| formula | space group | system | theory | remark | result | measured |
|---|---|---|---|---|---|---|
| ordered In0.8Al0.2P0.8As0.2 | I-4m2 | - | MACE-MPA-0 (machine-learned potential) | - | Hill shear modulus 29.32 GPa; modulus of elasticity (Hill average) 77.15 GPa; elastic modulus C11 118.8 GPa; elastic modulus C12 32.43 GPa; elastic modulus C13 58.03 GPa; elastic modulus C33 93.11 GPa | - |
| GaCrO3 | C2/c | - | r2SCAN+U | without LO-TO splitting | highest phonon wavenumber at q = 0 (without LO–TO splitting) 758 cm-1 | - |
| BaCaPdSi3 | Fmmm | - | DFT (r2SCAN) | - | electric field gradient V_zz at Ba -7.61 ×10²¹ V/m²; η_Q(Ba) 0.18; Ba quadrupolar coupling constant C_Q (absolute value) 43.4 MHz; highest NQR transition frequency for Ba 21.8 MHz; electric field gradient V_zz at Ca -0.95 ×10²¹ V/m²; η_Q(Ca) 0.60 | - |
| (111) sodium cyanide phase III surface | - | outermost layer C, subsurface Na | DFT (r2SCAN) | - | energy of occupied surface states above the valence band maximum 0.13 eV; average surface stress (f_xx + f_yy)/2 (positive in tension) 0.1 N/m | - |
| Hf2Ga2N | P1 | - | DFT (r2SCAN) | - | volume 15.1 A^3/atom | - |
| LaYCu2O2S2 | P4mm | - | DFT (r2SCAN) | - | static relative permittivity 21.1 | - |
| trigonal PtSe2(0001)/tetragonal Na3PaF8(112) junction | - | - | r2SCAN+rVV10 | - | shortest interfacial contact distance 2.81 Å; interface dipole potential 0.04 eV | - |
| Na3Mn2ZrSe6 | C2/m | - | DFT (r2SCAN) | - | ρλ along the worst axis 212 ×10⁻¹⁶ Ω m²; spin polarisation of the current 100 % | - |
| (311) half-Heusler TaCoSn surface | - | outermost layer Sn, subsurface Ta, from the bulk band edges | hybrid DFT (HSE06) | - | surface IP 5.10 eV | - |
| AgAu5Sn | C2/c | - | DFT (r2SCAN) | - | average Bader volume of Ag 17.2 Å³; average Bader volume of Au 19.5 Å³; average Bader volume of Sn 17.4 Å³ | - |
| Mg3MoO6 | R3 | - | DFT (r2SCAN) | - | ε_inf 4.27 | - |
| amorphous Fe-B-P (20 at.% B and 19 at.% P, balance Fe) | - | - | DFT (r2SCAN) | a learned potential made the glass | ρ 6.69 g/cc | - |
| SrGa2SnO6 | R-3 | for T = 600 K | DFT (r2SCAN) | - | ω at 50% κ_ph accumulation 61 cm-1; ω at 90% κ_ph accumulation 214 cm-1 | - |
| Ga4Al3N5P2 | Cm | Va_Ga× defect (site 2 of 4), 28-atom cell, chemical potentials of the pure elements | DFT (PBEsol) | - | formation enthalpy 5.80 eV | - |
| Mg2Pd9Au | P4/mmm | Mg_Pd× defect (site 1 of 4), 24-atom cell, chemical potentials of the pure elements | hybrid DFT (HSE06) | doubtful: it includes the strain energy of another functional's geometry | formation enthalpy -1.99 eV | - |
| Ca2HBr2F | P42/nmc | - | r2SCAN+rVV10 | - | mass density 3.68 g/cc; energy relative to the most stable decomposition products 7 meV/atom; crystal binding energy relative to isolated atoms 4.20 eV per atom | - |
| STO | P4mm | Sr_Ti defect | r2SCAN with HSE06 band edges | further charges may be stable; By its imaginary polar vibration the perfect crystal would distort at 0 K, and these numbers are for the undistorted form | (-/2-) charge transition level above the VBM 0.62 eV; (-/2-) charge transition level below the CBM 2.74 eV | - |
| RbKCdO2 | I4mm | +3% biaxial strain parallel to (001), zero out-of-plane strain | DFT (PBEsol) | - | optical absorption threshold at 10 per micron 2.951 eV; R at 589 nm 13.25 %; refractive index at 589 nm 2.144; optical constant k at λ = 589 nm 0.011; refractive index at 193 nm 1.463; optical constant k at λ = 193 nm 0.723 | - |
| ordered Ga0.5Al0.5N | P3m1 | - | r2SCAN+rVV10 | - | compression modulus 207 GPa | - |
| Rb3YNp2Te6 | C2/m | - | r2SCAN+rVV10 | - | hole eff. mass (b direction) 1.5 m_e; effective mass of holes at 9° to the a-axis 3.1 m_e; effective mass of holes at 9° to the ab-plane normal 7.6 m_e | - |
| NaMgSb | P4/nmm | - | r2SCAN+SOC | - | S (undoped, 600 K) -212 μV K⁻¹; S (undoped, 900 K) -189 μV K⁻¹ | - |
| MoSeTe | P63mc | - | rev-vdW-DF2 | - | enthalpy of formation -0.45 eV per atom | - |
| Nb5Ni4P4 | I4/m | - | DFT (r2SCAN) | - | density of electronic states at ε_F 0.41 per eV per atom | - |
| wurtzite indium(III) phosphide | P63mc | -2.4% biaxial strain parallel to (11-20), zero out-of-plane strain | DSH | - | calculated direct gap E_g,dir 1.735 eV | InP (P63mc): band gap 1.42 eV (nanostructure, 300 K, photoluminescence) |
| ordered Mg0.5Zn0.5Se | P3m1 | H_i defect | DD-RSH-CAM | - | (+/-) charge transition level above the VBM 2.22 eV; (+/-) charge transition level below the CBM 1.37 eV | - |
| SrCuCr2O8 | P-1 | - | r2SCAN+U | - | μ_0M_s 0.078 T | - |
| Sc2CoNiC | P4/mmm | - | r2SCAN+SOC | - | spin part of the magnetisation 0.20 T | - |
| PON9 | P21/c | (021) surface | r2SCAN+rVV10 | - | surface formation energy 0.16 J m-2 | - |
| potassium tetrabromoplatinate | P4/mmm | - | r2SCAN+SOC | The undoped crystal's own electrons and holes change the coefficient by 10 μV/K or more up to 10¹⁸ per cm³ at 900 K, and the second set's often at heavier doping and lower temperature too. Those values hang on the gap, and on giving electrons and holes the same relaxation time. r2SCAN usually makes a gap too narrow. HSE06 gives these bands a gap of 2.53 eV | S (undoped, 900 K) -732 μV K⁻¹ | - |
| Sc3TlB | Pm-3m | - | DFT (r2SCAN) | - | scattering efficiency of the most intense Raman band 0 ×10⁻⁹ per cm per sr; combined scattering efficiency of all Raman-active modes 0 ×10⁻⁹ per cm per sr | - |
| Hf3VC4 | I4/mmm | - | DFT (r2SCAN) | - | DOS within ~0.2 eV of E_F 0.329 states/eV per atom | - |
| Im-3m Nb(110) on P4/nmm SrTiN2(001) | - | - | r2SCAN+rVV10 | - | shortest interfacial contact distance 2.11 Å; interface dipole potential 3.46 eV | - |